First-principles data

- Hf$_4$FeCuP$_2$ (space group Pm): PBEsol+DMFT electronic heat capacity coefficient γ 13.856 mJ/(mol K²)
- Sc3In2N5 (space group I4/mmm): GGA-PBEsol lowest optical phonon at the zone centre (negative if imaginary) 94.27 cm⁻¹, mean linear thermal expansion coefficient at 300 K 9.199 10⁻⁶/K, mean Grüneisen parameter at 300 K 1.924, heat capacity at constant pressure at 300 K 203.9 J/(mol K), entropy at 298.15 K 201.9 J/(mol K)
- MAX-phase niobium gallium carbide (Nb2GaC): r²SCAN isochoric heat capacity (50 K) 16.4 J/(mol K), isochoric heat capacity (100 K) 44.4 J/(mol K), isochoric heat capacity (200 K) 70.4 J/(mol K), isochoric heat capacity (298 K) 82.4 J/(mol K), isochoric heat capacity (600 K) 94.4 J/(mol K), isochoric heat capacity (1000 K) 97.6 J/(mol K)
- La$_8$Ge$_5$S (space group I$\bar{4}$): r²SCAN energy above hull 39 meV/atom, cohesive energy 4.97 eV/atom, states at Fermi level 0.70 per eV per atom, unenhanced Sommerfeld coefficient 23.1 mJ/(mol K²), density 6.21 g/cm³
- high-pressure clinoenstatite (MgSiO3) (space group C2/c): r²SCAN volume at 300 K 10.24 Å³/atom, density at 300 K 3.26 g/cm³, static bulk modulus 111 GPa, bulk modulus at 0 K 103 GPa, bulk modulus at 300 K 96 GPa, heat capacity at constant pressure at 300 K 81.5 J/(mol K) [lab value: bulk modulus 104 GPa (clinoenstatite HP-C2/c, high-pressure phase); MgSiO3 (Pbca): volume 10.41 Å³/atom (diffraction); MgSiO3 (enstatite, Pbca): density 3.194 g/cm³ (X-ray density); MgSiO3 (phase not stated): heat capacity 19.45 cal/(mol K) (298.15 K)]
- Y$_5$Pt$_2$Ag (space group I4/mcm): r²SCAN energy above hull 26 meV/atom, cohesive energy 5.16 eV/atom, states at Fermi level 0.87 per eV per atom, unenhanced Sommerfeld coefficient 16.40 mJ/(mol K²), density 7.72 g/cm³, formation energy with spin-orbit coupling -0.801 eV/atom
- Pd$_2$ZrIn (space group P6$_3$/mmc): r²SCAN energy above hull 56 meV/atom, cohesive energy 4.77 eV/atom, states at Fermi level 0.61 per eV per atom, unenhanced Sommerfeld coefficient 5.72 mJ/(mol K²), density 9.36 g/cm³
- Ca$_4$AmN$_5$ (space group I4/m): r²SCAN energy above hull 32 meV/atom, cohesive energy 4.43 eV/atom, states at Fermi level 0.29 per eV per atom, unenhanced Sommerfeld coefficient 6.8 mJ/(mol K²), density 5.40 g/cm³, formation energy with spin-orbit coupling -1.057 eV/atom
- RuW2N3 (space group R32): PBEsol+DMFT electronic heat capacity coefficient γ 9.990 mJ/(mol K²)
- Hf2MnGa6 (space group C2/m): r²SCAN energy above hull 90 meV/atom, cohesive energy 3.98 eV/atom, states at Fermi level 0.34 per eV per atom, unenhanced Sommerfeld coefficient 7.20 mJ/(mol K²), density 9.19 g/cm³, formation energy with spin-orbit coupling -0.311 eV/atom
- TiPd$_7$Cu$_4$ (space group P$\bar{3}$m1): PBEsol+DMFT electronic heat capacity coefficient γ 13.04 mJ/(mol K²)
- melt-quenched amorphous Si$_{0.72}$Y$_{0.28}$O$_{0.57}$N$_{0.86}$: r2SCAN+rVV10 (remark: a learned potential made the glass) vibrational entropy at 300 K 1.70 k_B per atom, zero-point energy 96.5 meV/atom